Formula & Space group & Case & experiment & Theory & Remark & Result \\
\hline
CaLa$_{2}$Te$_{4}$ & No. 122 & - & - & HSE06+SOC & - & undoped Seebeck coefficient (900 K) 17 μV/K \\
La$_{2}$PdZn$_{3}$ & No. 69 & - & - & r2SCAN & - & resistivity times mean free path along worst axis 18.1 ×10⁻¹⁶ Ω m² \\
Dy$_{3}$Ni$_{6}$Al$_{2}$ & No. 229 & neutral Dy vacancy (VDy), at the Dy-rich extreme & - & r2SCAN & - & formation energy 3.39 eV \\
Ag$_{4}$Au$_{2}$Sn & No. 12 & - & - & r2SCAN & - & reflectance (450 nm) 64 %; reflectance (550 nm) 71 %; reflectance (633 nm) 72 %; reflectance (650 nm) 72 % \\
Pb$_{3}$SnSe$_{4}$ & No. 123 & - & - & HSE06 & - & computed least direct gap 0.14 eV; computed band gap with spin-orbit coupling 0.00 eV \\
α-AgVO$_{3}$ & No. 15 & - & volume 14.08 Å³/atom (diffraction) & r2SCAN & - & volume 14.4 Å³ per atom \\
Au2N2C2SO & Pm & on the lattice of Ag2N2C2SO & - & TASK & - & computed band gap 2.42 eV \\
AsCl3 & P212121 & - & - & r2SCAN+rVV10 & - & mean electron effective mass 1.30 electron masses \\
HfPt$_{6}$Ge$_{6}$ & No. 191 & at the lattice parameters of HfCo$_{6}$Ge$_{6}$ & - & HSE06 & - & computed band gap 0.00 eV \\
BaNi$_{6}$Ga$_{4}$ & No. 187 & - & - & r2SCAN & - & interband ε2 (0.5 eV) 73; interband ε2 (0.75 eV) 51; interband ε2 (1 eV) 43; interband ε2 (1.25 eV) 35; interband ε2 (1.5 eV) 25; interband ε2 (2 eV) 18 \\
CsNaNpI$_{6}$ & No. 163 & - & - & r2SCAN+U & - & field gradient Vzz (Cs) -3.26 ×10²¹ V/m²; field gradient's asymmetry (Cs) 0.00; quadrupole coupling size (Cs) 0.270 MHz; highest NQR line (Cs) 0.058 MHz; field gradient Vzz (Na) 0.064 ×10²¹ V/m²; field gradient's asymmetry (Na) 0.00 \\
Sc$_{4}$ZnGa$_{3}$ & No. 25 & - & - & r2SCAN & - & mean Bader basin volume (Sc) 12.9 Å³; mean Bader basin volume (Zn) 24.8 Å³; mean Bader basin volume (Ga) 26.3 Å³ \\
Pt$_{3}$Ga$_{7}$ & No. 229 & - & - & HSE06+SOC & - & undoped Seebeck coefficient with scattering by density of states (300 K) -9 μV/K; undoped Seebeck coefficient with scattering by density of states (600 K) -18 μV/K; undoped Seebeck coefficient with scattering by density of states (900 K) -25 μV/K \\
BaLaMnTe$_{4}$ & No. 11 & - & - & r2SCAN+rVV10 & - & elastic constant (C44) 17.9 GPa; elastic constant (C55) 21.2 GPa; elastic constant (C66) 13.8 GPa; elastic constant (C15) -10.0 GPa; elastic constant (C25) -0.1 GPa; elastic constant (C35) 3.4 GPa \\
LuTa$_{7}$O$_{19}$ & No. 188 & - & - & r2SCAN & - & energy above hull 5 meV/atom; cohesive energy 7.40 eV/atom; density 8.75 g/cm³; formation energy with spin-orbit coupling -3.176 eV/atom \\
C10H10BaO8S2 & C2/c & - & - & r2SCAN+rVV10 & - & mean electron effective mass 3.70 electron masses \\
InAl$_{3}$N$_{2}$As$_{2}$ & No. 156 & at a pressure of 5 GPa & - & r2SCAN & - & volume 16.8 Å³ per atom \\
Y$_{4}$Te$_{3}$ & No. 220 & - & - & r2SCAN+rVV10 & - & bulk modulus 74 GPa \\
Y5AlTe4 & I4/m & (001) surface, ending in Y5AlTe4 over Y5AlTe4 & - & r2SCAN+rVV10 & - & surface energy 0.65 J/m² \\
SrHf$_{2}$N$_{3}$ & No. 71 & - & - & r2SCAN, for the best-conducting or the mean polarisation & - & energy of the lowest plasmon for the best-conducting or the mean polarisation 1.96 eV \\
cubic CeO$_{2}$(111) deposited on cubic BaF$_{2}$(111) & - & - & - & r2SCAN+rVV10 with HSE06 band edges & - & valence offset (film less substrate) 2.39 eV; conduction offset (film less substrate) -2.97 eV \\
Hf4Co7Si6 & Im-3m & - & - & r2SCAN & - & shear modulus 131 GPa; Young's modulus 323 GPa; Poisson ratio 0.23; density 9.63 g/cm³; hydrostatic bulk modulus 200 GPa; universal anisotropy index 0.21 \\
Ca$_{3}$AuIn$_{3}$Sn$_{2}$ & No. 189 & - & - & r2SCAN & - & field gradient Vzz (Ca) -0.72 ×10²¹ V/m²; field gradient's asymmetry (Ca) 0.17; quadrupole coupling size (Ca) 0.713 MHz; highest NQR line (Ca) 0.152 MHz; field gradient Vzz (In) -6.70 ×10²¹ V/m²; field gradient's asymmetry (In) 0.05 \\
mixed-valence perovskite CsAuBr3 & - & cell and ions relaxed in r2SCAN+rVV10 & optical gap 1.6 eV (distorted perovskite, optical reflectivity) & DD-RSH-CAM & without spin–orbit coupling, which may invert its bands & computed band gap 0.83 eV \\